Computed values

Crystal  Symmetry  System  lab value  Functional  Remark  Result
InAlN2  R3m  (0001) in-plane biaxial strain of +1%  -  GGA-PBEsol  -  G_VRH 74.43 GPa; polycrystalline Young's modulus (Hill) 192.1 GPa; stiffness matrix element C11 265.7 GPa; stiffness matrix element C12 93.97 GPa; stiffness matrix element C13 83.53 GPa
WMoSe2Te2  P-6m2  (0001) plane strained biaxially by +2.4%, remaining dimensions unchanged  -  r2SCAN+rVV10  doubtful: the gap is so narrow that the bands may be inverted  m_h* (harmonic average over directions) 0.603 m0
Na4HCl3  Pm-3m  -  -  PET-OMAD-S (machine-learned potential)  -  G_VRH 15.81 GPa; polycrystalline Young's modulus (Hill) 39.34 GPa; maximum zone-centre vibrational frequency of the computational cell 412.6 cm⁻¹; Poisson's ratio from the Hill-averaged bulk and shear moduli 0.244; polycrystalline longitudinal elastic wave velocity v_l 4.856 km/s; v_t (polycrystal) 2.826 km/s
Nowotny–Juza LiMgAs  -  P = 20 GPa  -  GW (G₀W₀@PBEsol)  -  theoretical energy gap 1.78 eV
Hf4TaCuAu4  P4/n  -  -  GGA-PBE  -  volume 18.8 Å3/atom
K2Mo3O10  C2/c  -  density = 3.64 g/cm³ (single crystal, X-ray density, X-ray diffraction)  r2SCAN+rVV10  -  D_calc 3.72 g/cm^3; cohesive energy of the solid 5.44 eV per atom
diamond cubic Si  Fd-3m  -  volume = 20.02 Å³/atom (298 K, diffraction)  r2SCAN+rVV10  -  volume 20.0 Å3/atom
stishovite (SiO2)  -  -  -  GGA-PBE  -  m_h* (harmonic average over directions) 1.281 m0